Calculated properties

body-centered cubic Nb, P = 6 GPa by PET-OMAD-S (machine-learned potential) => α_V/3 (300 K) 8.403 ppm/°C, Grüneisen coefficient at a temperature of 300 K 1.807, Cp (300 K) 24.20 J/(mol K), entropy S at T = 298.15 K 35.75 J/(mol K); vs lab value: Nb (Im-3m) at ambient pressure: Grüneisen parameter 1.68 (at normal volume (V/V0 = 1)), heat capacity 24.8 J/(mol K) (293 K), standard entropy 36.5 J/(mol K) (298 K); Nb (bcc, Im-3m) at ambient pressure: linear thermal expansion coefficient 7.39 10⁻⁶/K (291 to 673 K, 99.92% pure)
MgGe₂F₆ [P2₁/c, No. 14] by a learned potential, quasi-harmonic to first order, at constant pressure, on a structure that the potential relaxed and DFT didn't => C_p at 300 K (MLIP) 191.7 J/(mol K)
ZrHf₃N₄ [P4/mmm, No. 123] by DFT-PBEsol => minimum optical phonon frequency ω_min at the Γ point (imaginary modes negative) 107.8 cm^-1, α_V/3 (300 K) 6.099 ppm/°C, CTE perpendicular to c at 300 K 6.326 ppm/°C, linear thermal expansion coefficient parallel to the c axis at 300 K 5.646 ppm/°C, Grüneisen coefficient at a temperature of 300 K 1.817, Cp (300 K) 160.24 J/(mol K)
B1 ScS by PET-MAD, harmonic (on a structure that the potential relaxed and DFT didn't) => edge ratio ν_high/ν_low of the lowest-lying vibrational band gap predicted by an ML potential (1 for a gapless spectrum) 1.44, MLIP zero-point energy E_ZPE 41.0 meV atom⁻¹, vibrational contribution to the entropy at T = 298 K (ML potential) 53.8 J/(mol K), harmonic phonon heat capacity at 298 K calculated with a machine-learned potential 45.0 J/(mol K)
Co₄CaO₅ [Pbcn, No. 60] by a learned potential, harmonic, on a structure that the potential relaxed and DFT didn't => edge ratio ν_high/ν_low of the lowest-lying vibrational band gap predicted by an ML potential (1 for a gapless spectrum) 1.25, MLIP zero-point energy E_ZPE 58.9 meV atom⁻¹, vibrational contribution to the entropy at T = 298 K (ML potential) 216 J/(mol K)
CuPd₂H₂ [I4/mmm, No. 139], element: Pd by a learned potential, harmonic, on a structure that the potential relaxed and DFT didn't => edge ratio ν_high/ν_low of the lowest-lying vibrational band gap predicted by an ML potential (1 for a gapless spectrum) 1.6, MLIP zero-point energy E_ZPE 57.5 meV atom⁻¹, vibrational contribution to the entropy at T = 298 K (ML potential) 124.5 J/(mol K), palladium phonon band centre from a machine-learned interatomic potential 137 cm^-1, one-dimensional root-mean-square displacement of palladium at 298 K (MLIP) 0.081 angstrom
Cu₂SmBaO₅ [P4/mmm, No. 123] by PBEsol, quasi-harmonic to first order, at constant pressure, with the electrons' part, if any => isobaric heat capacity C_p at 300 K (PBEsol) 199.8 J/(mol K)
AlCu₂Nb [Fm3̄m, No. 225] by DFT-PBEsol => minimum optical phonon frequency ω_min at the Γ point (imaginary modes negative) 144.5 cm^-1, α_V/3 (300 K) 10.69 ppm/°C, Grüneisen coefficient at a temperature of 300 K 1.860, Cp (300 K) 96.68 J/(mol K), entropy S at T = 298.15 K 135.36 J/(mol K)
AuRh₂Sc₃ [P3̄m1, No. 164] by PET-OMAD-S (machine-learned potential) => α_V/3 (300 K) 12.68 ppm/°C, Grüneisen coefficient at a temperature of 300 K 2.116, Cp (300 K) 145.74 J/(mol K), entropy S at T = 298.15 K 225.30 J/(mol K)
rock-salt NaF [Fm3̄m, No. 225] by PET-MAD corrected by r2SCAN, by thermodynamic integration => enthalpy of fusion from a DFT-corrected potential 32.6 kJ/mol, relative volume change upon melting from a DFT-corrected interatomic potential 22.0 %, melting temperature T_m 1266 K; vs lab value: melting point 1261 K (NaCl type)
hcp Mg [P63/mmc] by DFT-PBEsol => minimum optical phonon frequency ω_min at the Γ point (imaginary modes negative) 130.9 cm^-1, α_V/3 (300 K) 22.56 ppm/°C, CTE perpendicular to c at 300 K 23.31 ppm/°C, linear thermal expansion coefficient parallel to the c axis at 300 K 21.07 ppm/°C, Grüneisen coefficient at a temperature of 300 K 1.471, Cp (300 K) 24.45 J/(mol K); vs lab value: linear thermal expansion coefficient 24.8 10⁻⁶/K (hcp, polycrystal, 298 K), linear thermal expansion coefficient 26.1 10⁻⁶/K (hcp, single crystal, in the basal plane, 293 to 373 K, direct dilatometry), linear thermal expansion coefficient 26 10⁻⁶/K (along c, 293 K), Grüneisen parameter 1.42, heat capacity 24.9 J/(mol K) (298.15 K, evaluated compilation)
InAlPSb [P3m1] by DFT-PBEsol => minimum optical phonon frequency ω_min at the Γ point (imaginary modes negative) 44.07 cm^-1, α_V/3 (300 K) 3.167 ppm/°C, Grüneisen coefficient at a temperature of 300 K 0.373, Cp (300 K) 92.32 J/(mol K), entropy S at T = 298.15 K 135.64 J/(mol K)
InPd₂Au [P3̄m1, No. 164] by PET-OMAD-S (machine-learned potential) => entropy S at T = 298.15 K 165.40 J/(mol K)
BePd₂ [I4/mmm, No. 139], element: Be by PBEsol, harmonic => ratio of upper to lower edge frequency of the lowest phonon band gap (PBEsol, 1 if no gap) 1.75, E_ZPE from PBEsol phonons 43.4 meV atom⁻¹, PBEsol vibrational entropy S_vib at 298 K 82.2 J/(mol K), isochoric heat capacity at T = 298 K from harmonic lattice dynamics (DFT-PBEsol) 66.0 J/(mol K), Be-projected mean phonon frequency from PBEsol 396 cm^-1, DFT-PBEsol per-axis ⟨u²⟩^(1/2) of Be at T = 298 K 0.091 angstrom
AlZn₅ [Cmmm, No. 65] by PBEsol, quasi-harmonic to first order, at constant pressure => isobaric heat capacity C_p at 300 K (PBEsol) 154.8 J/(mol K)
wurtzite GaN [P6₃mc, No. 186] by DFT-PBEsol => minimum optical phonon frequency ω_min at the Γ point (imaginary modes negative) 137.9 cm^-1, α_V/3 (300 K) 3.854 ppm/°C, CTE perpendicular to c at 300 K 3.925 ppm/°C, linear thermal expansion coefficient parallel to the c axis at 300 K 3.711 ppm/°C, Grüneisen coefficient at a temperature of 300 K 0.839, Cp (300 K) 35.64 J/(mol K); vs lab value: linear thermal expansion coefficient 5.6 10⁻⁶/K, linear thermal expansion coefficient 5.59 10⁻⁶/K (hexagonal, in the basal plane), linear thermal expansion coefficient 3.2 10⁻⁶/K (single crystal, along c, 298 K), heat capacity 35.3 J/(mol K) (wurtzite, 300 K)
Ag2GaTe2Br [I-4m2], element: Ag by r2SCAN, harmonic, at constant volume => C_v (r2SCAN, harmonic, T = 298 K) 145.8 J/(mol K)
IrCaSi₃ [I4mm, No. 107] by PET-OMAD-S (machine-learned potential) => minimum optical phonon frequency ω_min at the Γ point (imaginary modes negative) 131.2 cm^-1, α_V/3 (300 K) 13.02 ppm/°C, Grüneisen coefficient at a temperature of 300 K 1.919, Cp (300 K) 114.30 J/(mol K), entropy S at T = 298.15 K 139.90 J/(mol K)
Cs2NaBiF6 [Fm-3m] by a learned potential, harmonic, at constant volume, on a structure that the potential relaxed and DFT didn't => harmonic phonon heat capacity at 298 K calculated with a machine-learned potential 233 J/(mol K)
rock-salt CsF [Fm-3m] by DFT-PBE => α_V/3 (300 K) 43.54 ppm/°C, Grüneisen coefficient at a temperature of 300 K 1.925, Cp (300 K) 52.54 J/(mol K), entropy S at T = 298.15 K 97.12 J/(mol K); vs lab value: linear thermal expansion coefficient 31.7 10⁻⁶/K, Grüneisen parameter 1.49 (expansion), heat capacity 51 J/(mol K) (298 K), standard entropy 92.8 J/(mol K) (298 K)
AlInScN₃ [P3m1, No. 156] by DFT-PBEsol => Cp (300 K) 117.30 J/(mol K), entropy S at T = 298.15 K 104.04 J/(mol K), long-wavelength index of refraction (isotropic average) 2.866, optical birefringence (extraordinary minus ordinary) -0.005
rutile MgF₂ [P4₂/mnm, No. 136] by DFT-PBEsol => minimum optical phonon frequency ω_min at the Γ point (imaginary modes negative) 84.16 cm^-1, α_V/3 (300 K) 9.827 ppm/°C, CTE perpendicular to c at 300 K 8.074 ppm/°C, linear thermal expansion coefficient parallel to the c axis at 300 K 13.33 ppm/°C, Grüneisen coefficient at a temperature of 300 K 0.936, Cp (300 K) 61.56 J/(mol K); vs lab value: linear thermal expansion coefficient 11.5 10⁻⁶/K, linear thermal expansion coefficient 8.9 10⁻⁶/K (single crystal, in the basal plane, at 273 or 293 K), linear thermal expansion coefficient 14 10⁻⁶/K (single crystal, along c, at 273 or 293 K), Grüneisen parameter 1.22, heat capacity 61.6 J/(mol K) (298 K)
Ca2Pd2Cd [Immm], element: Cd by r2SCAN, harmonic, at constant volume => C_v (r2SCAN, harmonic, T = 298 K) 120.5 J/(mol K)
ReOs6 [Pnma] by a learned potential, quasi-harmonic to first order, at constant pressure, on a structure that the potential relaxed and DFT didn't => C_p at 300 K (MLIP) 166.6 J/(mol K)
Ru₄LaGe₄ [P4/mmm, No. 123], element: Ge by a learned potential, harmonic, at constant volume, on a structure that the potential relaxed and DFT didn't => harmonic phonon heat capacity at 298 K calculated with a machine-learned potential 210.6 J/(mol K)
MnNiLi₃O₅ [C2/m, No. 12] by harmonic phonons (r2SCAN+U, with PBEsol+U's Born charges) => first phononic bandgap edge ratio f_upper/f_lower from r2SCAN+U (1 when there is no gap) 1, zero-point energy (r2SCAN+U) 74.6 meV atom⁻¹, vibrational contribution to the entropy at T = 298 K from r2SCAN with a Hubbard U correction 143 J/(mol K), r2SCAN+U harmonic constant-volume heat capacity at 298 K 182 J/(mol K)
CoCuAl3 [P3m1] by DFT-PBEsol => minimum optical phonon frequency ω_min at the Γ point (imaginary modes negative) 182.2 cm^-1, α_V/3 (300 K) 10.27 ppm/°C, CTE perpendicular to c at 300 K 11.33 ppm/°C, linear thermal expansion coefficient parallel to the c axis at 300 K 8.159 ppm/°C, Grüneisen coefficient at a temperature of 300 K 1.541, Cp (300 K) 112.60 J/(mol K)
Cs2PtI6 [Fm-3m], element: Cs by a learned potential, harmonic, at constant volume, on a structure that the potential relaxed and DFT didn't => harmonic phonon heat capacity at 298 K calculated with a machine-learned potential 220.5 J/(mol K)
PbBaF₄ [R3̄m, No. 166] by r2SCAN, harmonic, at constant volume => C_v (r2SCAN, harmonic, T = 298 K) 140.4 J/(mol K)
TaTiCN [P4/mmm, No. 123] by PET-OMAD-S (machine-learned potential) => minimum optical phonon frequency ω_min at the Γ point (imaginary modes negative) 198.7 cm^-1, α_V/3 (300 K) 4.110 ppm/°C, CTE perpendicular to c at 300 K 4.422 ppm/°C, linear thermal expansion coefficient parallel to the c axis at 300 K 3.487 ppm/°C, Grüneisen coefficient at a temperature of 300 K 1.187, Cp (300 K) 74.24 J/(mol K)
RhLaGe₃ [I4mm, No. 107] by PBEsol, quasi-harmonic to first order, at constant pressure, with the electrons' part, if any => isobaric heat capacity C_p at 300 K (PBEsol) 121.5 J/(mol K)
Ru₄SrAs₁₂ [Im3̄, No. 204] by PBEsol, quasi-harmonic to first order, at constant pressure, with the electrons' part, if any => isobaric heat capacity C_p at 300 K (PBEsol) 406 J/(mol K)